Calculated properties

Crystal; Symmetry; System; Method; Remark; Result; lab value
Ba₂IrNbO₆; P4/mmm; -; DFT-r2SCAN; -; "density 8.08 g/cm³; energy above competing phases 96 meV/atom; cohesive energy 6.00 eV/atom; states at Fermi level 0.15 per eV per atom"; -
SrCu₂As₂; I4/mmm; -; DFT-HSE06; -; theoretical band gap 0.00 eV; band gap 0 eV (metallic, no gap)
ilmenite-type magnesium titanate; -; -; DFT-PBEsol; -; theoretical smallest direct gap 3.652 eV; band gap 3.7 eV (geikielite)
LiRhAl₂; Fm3̄m; with the lattice vectors of LiRhGa₂; DFT-PBEsol; -; "density of states within about 0.2 eV of the Fermi level 0.367 states/eV per atom; mean Fermi velocity 8.113 10⁵ m/s"; -
MgGeO₂; R3̄m; -; SevenNet-0 (machine-learned potential); -; lowest optical phonon at the zone centre (negative if imaginary) -168.3 cm⁻¹; -
Na2CuP; Cmcm; -; DFT-r2SCAN; -; "density 3.01 g/cm³; energy above competing phases -37 meV/atom; cohesive energy 2.83 eV/atom"; -
indium monoselenide; -; nanosheet, bilayer, parallel stacking, Se over Se; PBE+D3; -; binding energy of the two layers 0.179 J/m²; -
Ca₅Pt₂Cd; I4/mcm; -; DFT-r2SCAN; -; volume 27.9 Å³/atom; -
Cr₅O₉Cl₆; R3; -; r²SCAN+rVV10; -; net moment 0.00 μB/atom; -
BaRuH₈; I422; -; DFT-r2SCAN; -; volume 10.4 Å³/atom; -
γ-titanium aluminide; P4/mmm; -; DFT (LDA); -; "density of states within about 0.2 eV of the Fermi level 0.910 states/eV per atom; mean Fermi velocity 3.670 10⁵ m/s; Drude plasma energy (mean over directions) 5.022 eV; Drude plasma energy (in the basal plane) 5.214 eV; Drude plasma energy (along c) 4.615 eV; resistivity times mean free path, ρλ (mean over directions) 8.351 10⁻¹⁶ Ω m²"; -
Pb₂SnSSe₂; P3m1; -; PET-MAD-S 1.6 (machine-learned potential); without LO-TO splitting; top optical phonon 189 cm-1; -